DFT results

Crystal	Symmetry	System	Functional	Remark	Result	measured
NbMoCN	C2	-1% biaxial strain in the (001) plane	SevenNet-0 (machine-learned potential)	-	volume per atom 11 Å3/atom	-
BaCrSe2	Pnma	-	DFT-PBE	-	computed minimum direct energy gap 0.96 eV	-
Ta2RuPt	I4/mmm, tetragonal	-	DFT-PBEsol	-	lowest zone-center optical phonon frequency (negative if imaginary) 111.3 1/cm; ab-plane electron-phonon resistivity at 300 K 14.49 μΩ·cm; ρph(300 K) along c 22.81 μΩ·cm; λ 0.610; conduction-electron mean free path at 300 K 6.466 nm	-
Si2N2O	Cmc2_1, orthorhombic	+3% uniaxial strain along [010]	PBE0@PBE	-	computed electronic band gap 7.2 eV	-
scheelite-type YVO4	I4_1/a, tetragonal	-	DFT-r2SCAN	-	electron DOS mass 4.91 m0; minimum directional electron effective mass 2.69 m0; heaviest principal electron mass 20.64 m0; vertical energy gap from the conduction band edge to the next band up 0.29 eV; valence-band DOS effective mass 5.89 m0; effective hole mass mh* along the direction of smallest mass 2.27 m0	-
Hg4TaCl6	P-31m, trigonal	-	DFT-r2SCAN	-	volume per atom 26 Å3/atom	-
MoSe2	-	substitutional Nb impurity at the Mo site (Nb_Mo) in a sheet, 8.33% Nb	DFT-PBE	-	computed maximum gap around the Fermi energy 1.514 eV; computed HOMO-LUMO gap 0.000 eV	-
B2 PdCu	Pm-3m	-	DFT-PBEsol	without LO-TO splitting	highest phonon wavenumber at q = 0 (without LO–TO splitting) 223 1/cm	-
NaBC4O8	I-42m, tetragonal	-	DFT-r2SCAN	-	volume per atom 12 Å3/atom	NaBC4O8 (Cmcm): volume 11.74 Å³/atom (295 K, diffraction)
Ba2AlWO6	Fm-3m, cubic	-	DFT-r2SCAN	-	highest magnetic moment on any atom 0.45 μB; magnetisation μ0M 0.09 T; magnitude of the spin polarization at the Fermi level 100 %; energetic preference for ferromagnetism over the lowest-lying alternative ordering 10 meV per magnetic atom	-
GdGa2	I4_1/amd, tetragonal	-	DFT-r2SCAN	-	K0 82 GPa	-
PdO2	P4_2/mnm, tetragonal	-	DFT-r2SCAN	the magnetic order is undecided	magnetic moment per atom 0.0 μB/atom	-
fluorite-type SrF2	-	-0.8% biaxial strain in the (001) plane	DFT (LDA)	-	lowest zone-center optical phonon frequency (negative if imaginary) 250.6 1/cm	-
Al2PSb	P-4m2	+1.2% uniaxial strain along [110]	GW (G₀W₀@PBE)	-	computed electronic band gap 1.2 eV	-
Co2Ni2CuPd	P3m1	1 + 1 superlattice	DFT-PBE	-	volume per atom 12 Å3/atom	-
ZnMoN2	P63mc	-	DFT-r2SCAN	-	volumetric mass density 7.49 g/cm^3; decomposition energy (negative if stable) 8 meV atom⁻¹; crystal binding energy relative to isolated atoms 4.60 eV atom⁻¹	-
MgAuAs	P4/nmm, tetragonal	-	DFT-r2SCAN	-	volumetric mass density 8.55 g/cm^3; decomposition energy (negative if stable) 186 meV atom⁻¹; crystal binding energy relative to isolated atoms 2.97 eV atom⁻¹; density of states at the Fermi level 0.09 per eV per atom	-
TlICl	R-3m, rhombohedral	-	r²SCAN+rVV10	-	magnetic moment per atom 0.0 μB/atom	-
double perovskite Ba2InTaO6	-	-	r²SCAN+U	-	volumetric mass density 7.73 g/cm^3; decomposition energy (negative if stable) -87 meV atom⁻¹	-
wulfenite (PbMoO4)	I4_1/a, tetragonal	-	the Bethe-Salpeter equation (on r²SCAN's bands)	-	lowest singlet exciton binding energy from the Bethe–Salpeter equation 0.532 eV; energy offset ΔE of the lowest optically bright exciton from the lowest singlet state 0.000 meV; first bright exciton's total oscillator strength 4.32 per nm³; f_osc (first bright exciton, optimal polarization) 6.5 per nm³; singlet–triplet energy gap ΔEST 129.8 meV	-
HfTa3Nb2N6	Cm, monoclinic	-	DFT-r2SCAN	-	electronic density of states near the Fermi level (within about 0.4 eV) 0.291 states/eV per atom	-
Mn2VBr6	Pnnm, orthorhombic	-	r²SCAN+U+rVV10	-	magnetic moment per atom 0.0 μB/atom	-
YNiSb	F-43m	-	DFT-PBEsol	-	volume per atom 21 Å3/atom	volume 20.96 Å³/atom (diffraction)
KVF3	R-3m, rhombohedral	-	r²SCAN+U	-	volumetric mass density 3.35 g/cm^3; decomposition energy (negative if stable) 37 meV atom⁻¹	-
B2NAs	P-4m2, tetragonal	+2% biaxial strain in the (001) plane, other dimensions held	DFT-HSE06	-	computed electronic band gap 0.9 eV	-
c-BN	-	-	PBEsol on HSE06 bands + spin-orbit coupling	-	one-third of the trace of the electron mobility tensor at 300 K 1144 cm2/V·s; hole mobility μh at 300 K (averaged over directions) 341.8 cm2/V·s	electron mobility 200 cm²/(V s) (zincblende, n-type, highest achieved, donor density 6e16 cm-3), hole mobility 500 cm²/(V s) (cubic, 5e+18 carriers per cm³, Hall mobility, p-type)
HfTaC2	P4/mmm, tetragonal	at 5 GPa	DFT-PBE	-	lowest zone-center optical phonon frequency (negative if imaginary) 161.8 1/cm	-
zinc blende AlP	-	-	DFT (LDA)	-	shear modulus (VRH average) 46.21 GPa; Hill Young's modulus EH 118.3 GPa; stiffness matrix element C11 131.3 GPa; stiffness matrix element C12 68.76 GPa; stiffness matrix element C44 60.00 GPa; VRH Poisson's ratio 0.280	-
CsMn3CuAs3	Pmm2	-	DFT-r2SCAN	the magnetic order is undecided	magnetic moment per atom 0.5 μB/atom	-
CaPr2O4	Pbam, orthorhombic	-	DFT-r2SCAN	4f levels left out	computed electronic band gap 2.9 eV	-
4H-ZnS	-	started as P63mc	DFT-PBEsol	-	energy difference ΔE with respect to the zincblende phase 1.39 meV atom⁻¹	-
Li4ZnAs2	R3m	-	DFT-r2SCAN	-	smallest direct gap of the r2SCAN band structure underlying the model 0.96 eV	-